DFT results

GW (G₀W₀@r²SCAN) gives K6PdPtH2S4O12Cl4 (P1, #1) (start: r²SCAN) a theoretical band gap Eg of 5.1 eV. r²SCAN-L gives inverse Heusler CoMn2Ge (remark: doubtful) a theoretical band gap Eg of 0.0 eV. PBEsol gives Y7SbS5 (Cmcm, #63) a theoretical band gap Eg of 0.0 eV. PBEsol gives Bi3FeRh4La2 (P-4m2, #115) (remark: not the ground state) a theoretical band gap Eg of 0.0 eV. r²SCAN predicts that SrB2F8 (P-3m1) has a theoretical band gap Eg of 8.7 eV. r²SCAN gives Zn16PdZr2 (R3m, #160) a theoretical band gap Eg of 0.0 eV. rVV10 gives GeSi8C (R3m) a theoretical band gap Eg of 0.0 eV. r²SCAN gives ordered Mg0.25Hg0.75S0.5Te0.5 (Pm, #6) (+1.6% biaxial strain in the (001) plane) (remark: doubtful: the gap is so narrow that the bands may be crossed or inverted) a theoretical band gap Eg of 0.1 eV. BEEF-vdW gives Sc2Mg7Sn (P4/mmm) a theoretical band gap Eg of 0.0 eV. r²SCAN predicts that Hf4MnCu (P4/mmm) (+0.5% uniaxial strain along [100]) has a theoretical band gap Eg of 0.0 eV. HSE06 gives C8H5CrNO3 (P21/c) a theoretical band gap Eg of 3.9 eV. HSE06 gives InAg3P2O8 (C2/m, #12) (+1.5% biaxial strain in the (001) plane) a theoretical band gap Eg of 3.0 eV. GW (G₀W₀@PBE) gives half-Heusler CoTiSb (+1.6% biaxial strain in the (001) plane) a theoretical band gap Eg of 1.4 eV. HSE06 predicts that Na2PbNpO6 (P21/c) has a theoretical band gap Eg of 2.7 eV. r²SCAN predicts that W2ZrSSe5 (P3m1, #156) has a theoretical band gap Eg of 0.0 eV. HSE06 predicts that CoSbSe (P2/m) has a theoretical band gap Eg of 0.0 eV. HSE06 with spin-orbit coupling gives beta-K2SO4-type Ba2SiO4 (on the r2SCAN structure) a theoretical band gap Eg of 6.4 eV. HSE06 predicts that Rh5ZnS8 (F-43m, #216) has a theoretical band gap Eg of 0.8 eV. HSE06 predicts that HAsO3 (P21/c, #14) has a theoretical band gap Eg of 5.8 eV. r²SCAN+U+rVV10 gives RbKMnBr4 (P21/m) a theoretical band gap Eg of 4.2 eV. r²SCAN gives Ba4Sr2Se3Te3 (P-1) a theoretical band gap Eg of 2.1 eV. HSE06 predicts that AgMn3B4O12 (R32, #155) has a theoretical band gap Eg of 0.0 eV. PBEsol gives In3MgBa (I-4m2, #119) (-0.5% biaxial strain in the (001) plane) a theoretical band gap Eg of 0.0 eV. HSE06 predicts that HfPuSr2N4 (P2/m, #10) has a theoretical band gap Eg of 0.6 eV. r²SCAN predicts that Ca2SF2 (P-3m1, #164) has a theoretical band gap Eg of 4.0 eV. HSE06 predicts that Mo2MgO7 (P21, #4) has a theoretical band gap Eg of 5.1 eV. GLLB-SC gives KSeO2F (P21/m, #11) (-0.8% uniaxial strain along [100]) a theoretical band gap Eg of 6.0 eV. HSE06 gives Te4O9 (R-3, #148) a theoretical band gap Eg of 3.6 eV. Experimentally, ZnCd2Se3 (alloy, P63mc) has a band gap of 1.99 eV (295 K, photoluminescence). HSE06 gives ZnCd2Se3 (Imm2, #44) a theoretical band gap Eg of 1.7 eV. HSE06 gives Ce2RbBr6 (C2/c, #15) a theoretical band gap Eg of 0.9 eV. HSE06 gives CuRbSe4 (P212121, #19) a theoretical band gap Eg of 1.8 eV. When CuAgS (room-temperature orthorhombic (beta), Cmc21) is measured, the band gap is 0.9 eV (optical diffuse reflectance). HSE06 gives CuAgS (Cmcm, #63) a theoretical band gap Eg of 1.0 eV.